{"formula": "Mg2SnSiN4", "sg": "I-42m", "xc": "r²SCAN", "volume at 300 K [Å³/atom]": 12.18, "density at 300 K [g/cm³]": 4.29, "static bulk modulus [GPa]": 164, "bulk modulus at 0 K [GPa]": 160, "bulk modulus at 300 K [GPa]": 159, "heat capacity at constant pressure at 300 K [J/(mol K)]": 134.4}
{"formula": "diamond-cubic Ge", "sg": "Fd-3m", "lab value": "volume = 22.64 Å³/atom (298 K, diffraction), density = 5.323 g/cm³ (diamond cubic, 293 K), bulk modulus = 76 GPa (isotropic aggregate from single-crystal elastic data), heat capacity = 23.4 J/(mol K) (293 K, listed as c_v)", "xc": "r²SCAN", "volume at 300 K [Å³/atom]": 22.98, "density at 300 K [g/cm³]": 5.25, "static bulk modulus [GPa]": 71, "bulk modulus at 0 K [GPa]": 70, "bulk modulus at 300 K [GPa]": 69, "heat capacity at constant pressure at 300 K [J/(mol K)]": 23.1}
{"formula": "Sc2ZnO4", "sg": "Fd-3m, cubic", "xc": "r²SCAN", "volume at 300 K [Å³/atom]": 11.99, "density at 300 K [g/cm³]": 4.34, "static bulk modulus [GPa]": 165, "bulk modulus at 0 K [GPa]": 160, "bulk modulus at 300 K [GPa]": 159, "heat capacity at constant pressure at 300 K [J/(mol K)]": 136.5}
{"formula": "luzonite-type In3GaAs4", "sg": "P-43m", "xc": "r²SCAN+rVV10", "volume at 300 K [Å³/atom]": 26.80, "density at 300 K [g/cm³]": 5.53, "static bulk modulus [GPa]": 63, "bulk modulus at 0 K [GPa]": 62, "bulk modulus at 300 K [GPa]": 61, "heat capacity at constant pressure at 300 K [J/(mol K)]": 189.6}
{"formula": "FeO", "sg": "C2/c, monoclinic", "lab value": "FeO (Fm-3m): density = 5.74 g/cm³, heat capacity = 49.91 J/(mol K) (298 K); FeO (R-3m): volume = 10.05 Å³/atom (10 K, diffraction); FeO (wustite, Fm-3m): bulk modulus = 153 GPa (isothermal)", "xc": "r²SCAN+U", "volume at 300 K [Å³/atom]": 10.43, "density at 300 K [g/cm³]": 5.72, "static bulk modulus [GPa]": 159, "bulk modulus at 0 K [GPa]": 154, "bulk modulus at 300 K [GPa]": 149, "heat capacity at constant pressure at 300 K [J/(mol K)]": 42.8}
{"formula": "V5Se4", "sg": "C2/m, monoclinic", "xc": "r²SCAN", "volume at 300 K [Å³/atom]": 18.63, "density at 300 K [g/cm³]": 5.65, "static bulk modulus [GPa]": 60, "bulk modulus at 0 K [GPa]": 58, "bulk modulus at 300 K [GPa]": 56, "heat capacity at constant pressure at 300 K [J/(mol K)]": 212.4}
{"formula": "Cd4Te3Se", "sg": "P-43m, cubic", "xc": "r²SCAN+rVV10", "volume at 300 K [Å³/atom]": 33.13, "density at 300 K [g/cm³]": 5.71, "static bulk modulus [GPa]": 45, "bulk modulus at 0 K [GPa]": 45, "bulk modulus at 300 K [GPa]": 44, "heat capacity at constant pressure at 300 K [J/(mol K)]": 194.4}
{"formula": "V5S8", "sg": "C2/m, monoclinic", "lab value": "density = 3.9 g/cm³ (single crystal, F2/m setting, measured density)", "xc": "r²SCAN", "volume at 300 K [Å³/atom]": 17.60, "density at 300 K [g/cm³]": 3.71, "static bulk modulus [GPa]": 69, "bulk modulus at 0 K [GPa]": 68, "bulk modulus at 300 K [GPa]": 66, "heat capacity at constant pressure at 300 K [J/(mol K)]": 290}
{"formula": "MgTa2O6", "sg": "P42/mnm", "lab value": "volume = 11.38 Å³/atom (diffraction), bulk modulus = 205.8 GPa (powder, high-pressure synchrotron X-ray diffraction)", "xc": "r²SCAN", "volume at 300 K [Å³/atom]": 11.51, "density at 300 K [g/cm³]": 7.73, "static bulk modulus [GPa]": 194, "bulk modulus at 0 K [GPa]": 190, "bulk modulus at 300 K [GPa]": 187, "heat capacity at constant pressure at 300 K [J/(mol K)]": 169.2}
{"formula": "thortveitite-type Sc2Si2O7", "lab value": "volume = 11.47 Å³/atom (diffraction), density = 3.3 g/cm³ (thortveitite)", "xc": "r²SCAN", "volume at 300 K [Å³/atom]": 11.59, "density at 300 K [g/cm³]": 3.36, "static bulk modulus [GPa]": 171, "bulk modulus at 0 K [GPa]": 168, "bulk modulus at 300 K [GPa]": 167, "heat capacity at constant pressure at 300 K [J/(mol K)]": 183}
{"formula": "Ti2GeSi3", "sg": "Pmmn, orthorhombic", "xc": "r²SCAN", "volume at 300 K [Å³/atom]": 14.82, "density at 300 K [g/cm³]": 4.72, "static bulk modulus [GPa]": 124, "bulk modulus at 0 K [GPa]": 121, "bulk modulus at 300 K [GPa]": 119, "heat capacity at constant pressure at 300 K [J/(mol K)]": 133.2}
{"formula": "CdCuAgSiS4", "sg": "I-4, tetragonal", "xc": "r²SCAN", "volume at 300 K [Å³/atom]": 20.77, "density at 300 K [g/cm³]": 4.40, "static bulk modulus [GPa]": 72, "bulk modulus at 0 K [GPa]": 71, "bulk modulus at 300 K [GPa]": 70, "heat capacity at constant pressure at 300 K [J/(mol K)]": 179.2}